When wurtzite cadmium monosulfide is calculated with r2SCAN+rVV10, the orientation-averaged linear CTE (200 K) is 1.9 ppm/K, the orientation-averaged linear CTE (300 K) is 2.9 ppm/K, the orientation-averaged linear CTE (400 K) is 3.3 ppm/K, the orientation-averaged linear CTE (500 K) is 3.5 ppm/K, the orientation-averaged linear CTE (700 K) is 3.6 ppm/K and the orientation-averaged linear CTE (1000 K) is 3.7 ppm/K. As measured, it has a linear thermal expansion coefficient of 4 10⁻⁶/K (hexagonal, 300 K).
When trigonal yttrium oxide fluoride is calculated with r²SCAN, the orientation-averaged linear CTE (1000 K) is 13.4 ppm/K.
We ran r2SCAN+U on pyrophanite (manganese metatitanate) and found that its orientation-averaged linear CTE (100 K) is 3.4 ppm/K, its orientation-averaged linear CTE (200 K) is 6.9 ppm/K, its orientation-averaged linear CTE (300 K) is 8.5 ppm/K, its orientation-averaged linear CTE (400 K) is 9.3 ppm/K, its orientation-averaged linear CTE (500 K) is 9.7 ppm/K and its orientation-averaged linear CTE (700 K) is 10.1 ppm/K.
When cobalt triantimonide skutterudite is calculated with r²SCAN, the orientation-averaged linear CTE (100 K) is 5.4 ppm/K, the orientation-averaged linear CTE (200 K) is 7.9 ppm/K, the orientation-averaged linear CTE (300 K) is 8.5 ppm/K, the orientation-averaged linear CTE (400 K) is 8.8 ppm/K, the orientation-averaged linear CTE (500 K) is 8.9 ppm/K and the orientation-averaged linear CTE (700 K) is 9.0 ppm/K. When it is measured, the linear thermal expansion coefficient is 9.9 10⁻⁶/K (skutterudite, 300 to 800 K, synchrotron powder XRD).
When Ba3Si4 (P42/mnm) is calculated with r²SCAN, the orientation-averaged linear CTE (100 K) is 10.2 ppm/K, the orientation-averaged linear CTE (200 K) is 12.4 ppm/K, the orientation-averaged linear CTE (300 K) is 13.0 ppm/K, the orientation-averaged linear CTE (400 K) is 13.2 ppm/K, the orientation-averaged linear CTE (500 K) is 13.2 ppm/K and the orientation-averaged linear CTE (700 K) is 13.1 ppm/K.
When Mg2Pt (I4/mcm) is calculated with r²SCAN, the orientation-averaged linear CTE (1000 K) is 13.0 ppm/K.
We ran r²SCAN on cubic dimagnesium stannide and found that its orientation-averaged linear CTE (100 K) is 9.8 ppm/K, its orientation-averaged linear CTE (200 K) is 14.4 ppm/K, its orientation-averaged linear CTE (300 K) is 15.6 ppm/K, its orientation-averaged linear CTE (400 K) is 16.1 ppm/K, its orientation-averaged linear CTE (500 K) is 16.3 ppm/K and its orientation-averaged linear CTE (700 K) is 16.6 ppm/K. In experiments on it, the linear thermal expansion coefficient is 16 10⁻⁶/K (300 K).
When NdIr2B2 (Fddd) is calculated with r²SCAN, the orientation-averaged linear CTE (100 K) is 3.5 ppm/K, the orientation-averaged linear CTE (200 K) is 5.0 ppm/K, the orientation-averaged linear CTE (300 K) is 5.8 ppm/K, the orientation-averaged linear CTE (400 K) is 6.3 ppm/K, the orientation-averaged linear CTE (500 K) is 6.6 ppm/K and the orientation-averaged linear CTE (700 K) is 6.9 ppm/K.